formula	space group	case	method	remark	result	measured
C15b Laves phase CaMgNi$_4$	-	-	HSE06	-	cell volume per atom 14 Å³/atom	-
Nb$_{10}$Sn$_7$	P$\bar{3}$1m	-	r²SCAN	-	unscreened Drude ħω_p 2.66 eV; lowest unscreened intraband plasma energy over electric-field directions 2.58 eV; lowest plasmon frequency 17.99 eV; solar absorptivity of the opaque material 44 %; luminous transmittance T$_{lum}$ for a 10 nm thin film 24 %; hyperbolic bandwidth 0.00 eV	-
Co3Zn	P4/mmm	-	SOGGA	-	net spin moment 1.1 Bohr magnetons per atom	-
BaIn$_2$Bi	P4/mmm	-	r²SCAN+rVV10	-	Drude plasma frequency 5.25 eV; root-mean-square Fermi velocity 8.27 ×10⁵ m/s; ρ$_{0λ}$ product 15.7 ×10⁻¹⁶ Ω m²; min. plasma freq. 5.18 eV; maximum Drude plasma frequency 5.38 eV; ρ × λ (best axis) 14.8 ×10⁻¹⁶ Ω m²	-
CaCoF$_5$	P2$_1$/c	-	r²SCAN+U	-	unsigned quadrupole coupling constant (QCC) of Co 209 MHz; highest Co NQR frequency 43.8 MHz	-
LaCoAl$_5$	P4/mmm	-	HSE12s+SOC	-	computed E$_{gap}$ 0.0 eV	-
Cd$_4$O$_2$SeS	I$\bar{4}$	-	mTASK	-	harmonic average of the effective mass of holes over crystal directions 0.455 m0	-
Zr4ZnGaC2	P-6m2	(11-20) surface, 6.6 Å film	HSE06	-	D(E) averaged from about 0.2 eV below to about 0.2 eV above E$_F$ 0.538 states/eV per atom	-
Mg$_3$TeSe$_2$	Cc	Se vacancy defect, at (0.39, 0.25, 0.63) on Wyckoff site 4a, growth optimized to form this defect	r²SCAN+rVV10 with HSE06 band edges	further charges may be stable	formation energy at the VBM for charge state +2 -1.51 eV; formation energy at the VBM for charge state +1 0.12 eV; formation energy at the VBM for charge state 0 1.66 eV; formation energy at the VBM for charge state -1 4.73 eV; formation energy at the VBM for charge state -2 8.51 eV	-
MgCr$_2$O$_4$	Fd$\bar{3}$m	double counting: following, kelvin: 600	r²SCAN+DMFT at 600 K, paramagnetic	-	maximum single-axis long-lived local moment of the paramagnetic phase from DMFT 2.90 Bohr magnetons; largest instantaneous local magnetic moment along one axis from DMFT 3.03 Bohr magnetons	-
InAl$_2$N$_3$	Cmc2$_1$	conduction-band electrons	PBEsol on HSE06 bands	-	total DOS mass m$_d$* at room temperature 0.28 m0; 300 K effective density of states of the band 0.38 ×10¹⁹ per cm³; S (model, 1e18 cm⁻³, 300 K) -290 μV/K; modeled maximum power factor at room temperature 9.2 μW/(cm K²); ε$_{inf}$ 4.80; static relative permittivity 9.5	-
La$_6$C$_2$N	C2/m	-	r²SCAN+rVV10	-	E$_{exfol}$ 74.5 meV/Å^2; E$_{exfol}$/atom 296 meV/atom; monolayer density of states at the Fermi level 0.50 per eV per atom; work function of the layer 3.59 eV; layer thickness z$_{max}$ − z$_{min}$ from atomic coordinates 2.88 Å	-
LaY$_2$ScTe$_4$	P2/m	-	r²SCAN+rVV10	-	E$_f$ -1.5 eV per atom	-
SiBr$_3$	C2/m	-	r²SCAN+rVV10 shifted to the HSE06 gap	-	RI (long-wavelength limit) 1.84; ε$_{inf}$ 3.40; index of refraction n for 589 nm light 1.88; Δn(λ → ∞) 0.114; double refraction for 589 nm light 0.121; Abbe number V$_d$ 29	-
Mg2Pd8Sb	C2/m	-	r²SCAN	-	imaginary part of the dielectric constant due to interband transitions at 0.5 eV 98; imaginary part of the dielectric constant due to interband transitions at 0.75 eV 50; imaginary part of the dielectric constant due to interband transitions at 1 eV 34; imaginary part of the dielectric constant due to interband transitions at 1.25 eV 25; imaginary part of the dielectric constant due to interband transitions at 1.5 eV 23; imaginary part of the dielectric constant due to interband transitions at 2 eV 17	-
CsPbNbS4	P21/m	-	r²SCAN+rVV10	-	convex hull distance ΔE$_{hull}$ 25 meV/atom; atomization energy per atom 4.40 eV per atom; density 4.31 g/cm³; formation energy with SOC -1.081 eV per atom	-
ordered LiBaSb$_{0.5}$As$_{0.5}$	P$\bar{6}$m2	Li vacancy defect, Wyck. 1a, frac. coords. 0 0 0	r²SCAN+rVV10 with HSE06 band edges	further charges may be stable	(0/1-) level relative to the valence band maximum 0.04 eV; (0/1-) level's depth below the conduction band minimum 1.30 eV	-
C$_6$H$_8$N$_8$O$_8$	C2/m	pressure: 1.5 GPa	HSE06+D3	-	cell parameter a 12.16 Å; b-axis lattice constant 9.669 Å; length of lattice vector c 5.050 Å; density 1.968 g/cm³; mean distance to the closest neighbouring atom 1.195 Å; distance from nitrogen to the closest atom in its first coordination shell 1.015 Å	C6H8N8O8 (C2/m): a = 12.194, b = 9.883, c = 5.213 Å (294 K, X-ray diffraction, on the paper's own axes)
Sc$_4$PdInAl$_2$	R$\bar{3}$m	-	r²SCAN	-	shear modulus of elasticity 34.5 GPa; Young's modulus E 91.5 GPa; Poisson ratio (ν) 0.33; density 4.76 g/cm³; bulk modulus under hydrostatic loading 87.3 GPa; elastic anisotropy index Aᵁ 3.0	-
CsScTe$_2$	Ama2	-	WC	doubtful: it includes the strain energy of another functional's geometry	E$_f$ -1.1 eV per atom	-
Ti$_2$Se	C2/m	(100) surface, film thickness 6.9 Å	r²SCAN	-	computed E$_{gap}$ 0.0 eV	-
Ba$_4$Zr$_3$O$_{10}$	I4/mmm	N replacing O, Wyckoff position 4c at (0, 0.5, 0)	HSE06	further charges may be stable	(3+/2+) level relative to the valence band maximum 1.27 eV; (3+/2+) level's depth below the conduction band minimum 3.42 eV; (2+/0) level relative to the valence band maximum 1.66 eV; (2+/0) level's depth below the conduction band minimum 3.03 eV; (0/1-) level relative to the valence band maximum 1.92 eV; (0/1-) level's depth below the conduction band minimum 2.77 eV	-
Ba2ZrOSe3	Immm	-	r²SCAN+rVV10	-	Se 4p orbital occupancy per atom 5.1; centroid of the occupied Se 4p PDOS (E$_{VBM}$ = 0) -1.70 eV	-
K2EuF6	Immm	-	r²SCAN shifted to the HSE06 gap	-	computed E$_{onset}$ − E$_g$ 0.01 eV; threshold energy for direct absorption of 10 per micrometer 1.32 eV; ideal solar cell efficiency for a 0.5 μm thick absorber with direct absorption only 31.5 %	-